First-principles data

* AlB2-type niobium diboride (space group P6/mmm): r²SCAN with the coupling to phonons r2SCAN Sommerfeld coefficient 4.24 mJ/(mol K²); vs experimental value: Sommerfeld coefficient = 2.22 mJ/(mol K²) (roughly, below 10 K, by relaxation calorimetry, on a polycrystal)
* rock-salt SnAs (space group Fm-3m): r²SCAN with the coupling to phonons r2SCAN Sommerfeld coefficient 2.25 mJ/(mol K²); vs experimental value: Sommerfeld coefficient = 2.18 mJ/(mol K²)